First-principles data

orthorhombic lead-tin yellow type I (Pb2SnO4) (Pbam, no. 55) was studied in r2SCAN+rVV10, where its density equals 8.24 g/cc, its formation energy with respect to competing phases equals -18 meV/atom and its E_coh per atom equals 4.59 eV per atom.

Within rev-vdW-DF2, Sn2(BF4)Cl3 (P31m) is found to have a volume per atom of 19.1 Å³/atom.

Within r²SCAN, monoclinic MnTeO4 (Cm, no. 8) is found to have a density of 5.84 g/cc, a formation energy with respect to competing phases of 130 meV/atom, an E_coh per atom of 4.23 eV per atom and a total DOS at the Fermi energy of 0.12 per eV per atom.

tetragonal LaBiO2Te (P4/nmm, no. 129) was studied in r2SCAN+rVV10, where its lowest Γ-point optical vibrational wavenumber equals 14 cm^-1, its highest Γ-point phonon frequency including LO–TO splitting equals 541 cm^-1 and its average polar-mode frequency ⟨ω⟩ equals 15 cm^-1.

orthorhombic PtAg3 (Pmmm, no. 47) was studied in WC, where its DOS within ~0.2 eV of E_F equals 0.345 states/eV per atom and its average v_F equals 7.790 10⁵ m/s.

Within r²SCAN, tetragonal LiRe2O6 (P4_2/mnm, no. 136) is found to have a total DOS at the Fermi energy of 0.359 per eV per atom.

Within r2SCAN+U, rhombohedral Hg2NiWO6 (R3, no. 146) is found to have a maximum local moment m_max of 1.68 μB, a magnetic polarization J of 0.08 T and an energy of the lowest non-ferromagnetic order relative to the ferromagnetic state of 3 meV per magnetic atom.

orthorhombic potassium manganese trifluoride (KMnF3) (Cmcm, no. 63) was studied in r2SCAN+U, where its maximum local moment m_max equals 4.24 μB, its magnetic polarization J equals 0.00 T and its energy of the lowest non-ferromagnetic order relative to the ferromagnetic state equals -7 meV per magnetic atom. Experimentally, KMnF3 (Pnma) has an ordered moment of 4.8 μB (for Mn, 10 K, neutron powder diffraction).

Within HSE06, orthorhombic OsSbAs (Pmn2_1, no. 31) is found to have a calculated lowest direct bandgap of 1.53 eV.

Ca2WPN5 (Cc) was studied in r²SCAN, where its density equals 4.16 g/cc and its E_coh per atom equals 5.40 eV per atom.

Within r2SCAN+U, MnZrF6 (R-3) is found to have a density of 3.28 g/cc. When it is measured, the density is 3.18 g/cm³ (hexagonal, LiSbF6 type, X-ray density).

orthorhombic Ga3Al5 (Cmmm, no. 65) was studied in r²SCAN, where its density equals 4.37 g/cc, its formation energy with respect to competing phases equals 75 meV/atom, its E_coh per atom equals 3.23 eV per atom and its total DOS at the Fermi energy equals 0.37 per eV per atom.